{"formula": "Pt₂GaSi", "sg": "No. 11", "xc": "DFT-HSE06", "calculated band gap [eV]": 0.0}
{"formula": "La₂PTe", "sg": "No. 166", "xc": "DFT (LDA)", "calculated band gap [eV]": 0.0}
{"formula": "CsGeAsCl₆", "sg": "No. 149", "xc": "DFT-HSE06", "calculated band gap [eV]": 3.9}
{"formula": "TlNiUTe3", "sg": "Cmcm", "xc": "DFT-HSE06", "calculated band gap [eV]": 1.1}
{"formula": "C₂H₄O₂SSe", "sg": "No. 7", "case": "uniaxial strain ∥ [010]: -3%, transverse dimensions constant", "xc": "DD-PBE0", "calculated band gap [eV]": 5.9}
{"formula": "Mo4IrRhCo2", "sg": "P4/mmm", "xc": "DFT-r2SCAN", "calculated band gap [eV]": 0.0}
{"formula": "BaZnGe₂O₆", "sg": "No. 148", "xc": "DFT-HSE06", "calculated band gap [eV]": 4.6}
{"formula": "Hf₃N₄", "sg": "No. 12", "measured": "Hf3N4 (I-43d): band gap 1.8 eV (at an unstated temperature, by x-ray absorption and emission)", "xc": "GW (G0W0@r2SCAN)", "calculated band gap [eV]": 1.9}
{"formula": "ordered Rb₀.₅K₀.₅I", "sg": "No. 166", "xc": "DFT-HSE06", "calculated band gap [eV]": 5.0}
{"formula": "Na₂SiO₃", "sg": "No. 36", "xc": "DFT-HSE06", "calculated band gap [eV]": 5.8}
{"formula": "BeGaAlTe4", "sg": "I-4", "xc": "DFT-PBEsol", "calculated band gap [eV]": 0.8}
{"formula": "LiTiMoO4", "sg": "Cmcm", "xc": "DFT-HSE06", "calculated band gap [eV]": 2.9}